Measured properties

composition, source, conventional cell volume
"LaCoB5O10 (P21/c, 68 atoms per cell, diffraction)", experimental, "651.9 Å³, or 9.59 Å³ per atom"
"NaLi5Sn4 (R3m, hexagonal axes, 30 atoms per cell, diffraction)", experimental, "609.4 Å³, or 20.31 Å³ per atom"
"BAsO4 (H0_7, I-4, Z = 2)", experimental, "135.9 Å³, or 11.33 Å³ per atom"
"NaZnP2HO7 (P-1, 24 atoms per cell, diffraction)", experimental, "258 Å³, or 10.75 Å³ per atom"
"ZnS (4H, P63mc, Z = 4)", experimental, "156.6 Å³, or 19.58 Å³ per atom"
"CoLi2N (C32 type (approximately), P6/mmm, Z = 1)", experimental, "43.85 Å³, or 10.96 Å³ per atom"
"Ga6Ho (Ga6Pu type, P4/nbm, Z = 2)", experimental, "264.2 Å³, or 18.87 Å³ per atom"
"Rb2VAgSe4 (Fddd, Z = 8, diffraction)", experimental, "1965 Å³, or 30.71 Å³ per atom"
"USn3 (Pm-3m, 4 atoms per cell, diffraction)", experimental, "99 Å³, or 24.75 Å³ per atom"
"HoCrO4 (I41/a, Z = 4, diffraction)", experimental, "281.9 Å³, or 11.74 Å³ per atom"
"Co2VAl (L2_1/B2, Fm-3m, Z = 4, partial B2 disorder)", experimental, "192.1 Å³, or 12.01 Å³ per atom"
"In2Si2O7 (C2/m, Z = 2, 300 K, diffraction)", experimental, "261.5 Å³, or 11.89 Å³ per atom"
"Na3Fe2Mo5O16 (P-3m1, Z = 2, diffraction)", experimental, "628.1 Å³, or 12.08 Å³ per atom"
"ZrC (fcc, Fm-3m, 8 atoms per cell)", experimental, "102.5 Å³, or 12.81 Å³ per atom"
"C10IOF4 (P21/c, 64 atoms per cell, 100 K, diffraction)", experimental, "836.4 Å³, or 13.07 Å³ per atom"
"BaWO4 (tetragonal, I41/a, Z = 4)", experimental, "400.7 Å³, or 16.70 Å³ per atom"